## lutetium tantalate (LuTaO4) (I41/a, #88), V_O center
DD-RSH-CAM results
(+/2+) double donor level above the valence band: 4.29 eV
(+/2+) double donor level below the conduction band: 2.95 eV
(0/+) donor level above the valence band: 4.92 eV
(0/+) donor level below the conduction band: 2.31 eV

## MnCoGe (P63/mmc, #194), -2.25% uniaxial strain along [11-20]
SOGGA results
mean density of states in a window of roughly ±0.2 eV centred on EF: 0.803 states/eV per atom
electron spin polarization in an energy window around EF: -12.01 %
largest local magnetic moment (spin contribution): 2.463 Bohr magnetons
observed: MnCoGe (hexagonal Ni2In-type, P63/mmc): ordered moment 2.4 μB (for Mn, NMR)